First-principles data

Crystal & Symmetry & Functional & Result & measured \\
\hline
LiN$_{3}$Zr$_{2}$ & No. 63 & HSE06 & calculated least direct gap 1.35 eV; calculated band gap with spin-orbit coupling 1.34 eV; density 4.67 g/cm³; energy above competing phases 110 meV/atom & - \\
Ba$_{4}$O$_{12}$Ru$_{3}$Y & No. 8 & HSE06 & calculated least direct gap 1.63 eV & - \\
AlF$_{6}$Sc & No. 225 & r2SCAN & calculated least direct gap 7.34 eV & - \\
CaCl$_{6}$HgK$_{2}$ & No. 146 & HSE06 & calculated least direct gap 4.42 eV; calculated band gap with spin-orbit coupling 4.17 eV; calculated least direct gap with spin-orbit coupling 4.39 eV & - \\
F$_{6}$MgO$_{2}$V$_{2}$ & No. 5 & HSE06 & calculated least direct gap 3.27 eV & - \\
alumina & No. 9 & HSE06 & calculated least direct gap 5.80 eV & Al2O3 (R-3c): band gap 8.8 eV \\
C$_{12}$H$_{13}$BrO$_{2}$ & No. 5 & HSE06 & calculated least direct gap 5.07 eV; calculated band gap with spin-orbit coupling 5.05 eV & - \\
TlAsO4 & I41/a & r2SCAN+rVV10 & calculated least direct gap 0.79 eV & - \\
Cu$_{5}$FO$_{4}$ & No. 15 & r2SCAN & calculated least direct gap 0.13 eV & - \\
CdCl$_{2}$Cu$_{2}$O$_{8}$Te$_{3}$ & No. 13 & HSE06 & calculated least direct gap 3.89 eV; calculated band gap with spin-orbit coupling 3.88 eV & - \\
Hg$_{2}$O$_{8}$Si$_{3}$ & No. 14 & r2SCAN & calculated least direct gap 3.70 eV & - \\
CaLi$_{2}$O$_{6}$Pu & No. 148 & r2SCAN & calculated least direct gap 0.62 eV; calculated band gap with spin-orbit coupling 0.39 eV & - \\
Ac$_{2}$O$_{2}$Se & No. 62 & r2SCAN+rVV10 & calculated least direct gap 2.93 eV & - \\
gadolinium titanium tantalate & No. 19 & HSE06 & calculated least direct gap 4.90 eV & - \\
BaO$_{3}$Zn$_{2}$ & No. 71 & HSE06 & calculated least direct gap 3.68 eV; density 6.57 g/cm³; energy above competing phases 44 meV/atom & - \\
La$_{4}$O$_{24}$Pb$_{4}$Ti$_{7}$ & No. 143 & r2SCANh & calculated least direct gap 3.14 eV; calculated band gap with spin-orbit coupling 3.11 eV; density 7.34 g/cm³; energy above competing phases 36 meV/atom & - \\